{"formula": "orthorhombic Y2Zn3In", "sg": "Fmmm", "xc": "r²SCAN", "atomic volume [Å^3/atom]": 21.4}
{"formula": "HgPbS2", "sg": "P-4m2", "xc": "TPSS", "atomic volume [Å^3/atom]": 31.6}
{"formula": "orthorhombic CuPdRhSe4", "sg": "Imma", "xc": "r²SCAN", "atomic volume [Å^3/atom]": 20.0}
{"formula": "rhombohedral IrCu6", "sg": "R-3m", "case": "-0.5% uniaxial strain along [0001]", "xc": "r²SCAN", "atomic volume [Å^3/atom]": 12.0}
{"formula": "monoclinic Cd2Pd3O8", "sg": "C2/m", "xc": "r²SCAN+U", "atomic volume [Å^3/atom]": 12.4}
{"formula": "rhombohedral Pb3SnSe3Te", "sg": "R3m", "case": "-1% biaxial strain in the (0001) plane", "xc": "r²SCAN", "atomic volume [Å^3/atom]": 30.1}
{"formula": "EuNiIn2", "sg": "Cmcm", "xc": "r²SCAN", "atomic volume [Å^3/atom]": 22.1, "experiment": "volume = 22.41 Å³/atom (diffraction)"}
{"formula": "ErCo4B4", "sg": "P42/nmc", "xc": "r²SCAN", "atomic volume [Å^3/atom]": 9.5}
{"formula": "beta-lead(IV) oxide", "sg": "P42/mnm", "case": "+2.4% biaxial strain in the (100) plane", "xc": "r²SCAN", "atomic volume [Å^3/atom]": 14.2, "experiment": "unstrained PbO2 (P42/mnm): volume = 13.88 Å³/atom (diffraction)"}
{"formula": "Na3WH8", "sg": "I-42m", "xc": "r²SCAN", "atomic volume [Å^3/atom]": 10.4}
{"formula": "tetragonal YNiB4", "sg": "I4/mmm", "xc": "r²SCAN", "atomic volume [Å^3/atom]": 10.0}
{"formula": "trigonal Ru2Rh2Pt", "sg": "P-3m1", "xc": "r²SCAN", "atomic volume [Å^3/atom]": 14.0}
{"formula": "D019 Ti3Sn", "xc": "PET-OMAD-S (machine-learned potential)", "atomic volume [Å^3/atom]": 17.3}
{"formula": "tetragonal LaCu2GeP", "sg": "P4/nmm", "xc": "r²SCAN", "atomic volume [Å^3/atom]": 17.2}
{"formula": "orthorhombic HfPdAl", "sg": "Amm2", "xc": "r²SCAN", "atomic volume [Å^3/atom]": 16.8}
{"formula": "orthorhombic Fe4Ni3Pt4", "sg": "Immm", "xc": "r²SCAN", "atomic volume [Å^3/atom]": 13.0}